At the r2SCAN meta-GGA level, Ni2AlSi [#26] shows an enthalpy of formation of -0.45 eV per atom.
According to r2SCAN+rVV10, Ga3PTe3 [#7] has an enthalpy of formation of -0.39 eV per atom.
According to r2SCAN meta-GGA, Ac2MgTiO6 [#12] has an enthalpy of formation of -3.57 eV per atom.
At the DFT (PBE) level, ZrFe4Co6Au [#123] shows an enthalpy of formation of -0.11 eV per atom.
At the r2SCAN meta-GGA level, CaScO(BO3) [P21/m] shows an enthalpy of formation of -3.35 eV per atom.
According to PET-OMat-S (machine-learned potential), a 2D sheet of Al3BN4 has an enthalpy of formation of -0.86 eV per atom.
According to r2SCAN meta-GGA, ThNiSi [I41md] has an enthalpy of formation of -0.83 eV per atom.
At the r2SCAN+rVV10 level, MgIn2Se4 [P-42m] shows an enthalpy of formation of -0.91 eV per atom.
According to r2SCAN+rVV10, Rb2NaBiBr6 [#225] has an enthalpy of formation of -1.49 eV per atom.
According to r2SCAN meta-GGA, half-Heusler TiPdSb has an enthalpy of formation of -0.56 eV per atom.
At the r2SCAN+rVV10 level, Rb3CuI4 [#217] (NSP calculation) shows an enthalpy of formation of -1.28 eV per atom.
According to r2SCAN meta-GGA, CsHgScSe3 [#63] has an enthalpy of formation of -1.31 eV per atom.
At the r2SCAN+rVV10 level, CsPtBr3 [#12] shows an enthalpy of formation of -0.99 eV per atom.
According to DFT-LDA, NaTlO2 [#166] has an enthalpy of formation of -1.38 eV per atom.
At the r2SCAN meta-GGA level, MgTi3N [Pm-3m] shows an enthalpy of formation of -0.78 eV per atom.
According to DFT (PBEsol), Mg2VN3 [Cc] has an enthalpy of formation of -1.02 eV per atom.
At the DFT (PBE) level, GdAuSn [#186] shows an enthalpy of formation of -0.83 eV per atom.
At the r2SCAN meta-GGA level, KGdS4 [#125] shows an enthalpy of formation of -1.42 eV per atom.
According to HSE06+D3, ThBeAsN [#166] has an enthalpy of formation of -1.25 eV per atom.
According to r2SCAN meta-GGA, K2Au4S3 [#121] has an enthalpy of formation of -0.60 eV per atom.
According to r2SCAN+rVV10, Tl3BiTeS2 [#19] has an enthalpy of formation of -0.37 eV per atom.
At the PET-OMat-S (machine-learned potential) level, wurtzite boron monophosphide [#186] shows an enthalpy of formation of -0.41 eV per atom. In experiments on BP (cubic, F-43m), the formation enthalpy is -27.6 kcal/mol (298 K).
According to SevenNet-l3i5 (machine-learned potential), CuZn2O3 [#139] has an enthalpy of formation of -0.99 eV per atom.
According to DFT (PBEsol), Cs3NaCl4 [Pm-3m] has an enthalpy of formation of -1.88 eV per atom.
According to r2SCAN meta-GGA, LaRhAl4Si2 [P4/mmm] has an enthalpy of formation of -0.68 eV per atom.
According to r2SCAN meta-GGA, Ra2BaI3F3 [#67] has an enthalpy of formation of -3.16 eV per atom.
According to r2SCAN meta-GGA, CaTaN2 [R-3m] has an enthalpy of formation of -1.43 eV per atom. In experiments on CaTaN2 (R-3m), the formation enthalpy is -643.7 kJ/mol (powder, high-temperature oxide melt drop solution calorimetry).
According to r2SCAN meta-GGA, EuIr2Si2 [#129] has an enthalpy of formation of -1.00 eV per atom.
At the DFT (PBEsol) level, Nb2VCN2 [#187] shows an enthalpy of formation of -0.92 eV per atom.
According to rev-vdW-DF2, SrPdN [P42/mmc] has an enthalpy of formation of -0.63 eV per atom.
At the r2SCAN+rVV10 level, BaSb3 [Pm-3m] shows an enthalpy of formation of -0.50 eV per atom.
At the DFT (PBE) level, antiperovskite Pr3InN shows an enthalpy of formation of -0.81 eV per atom.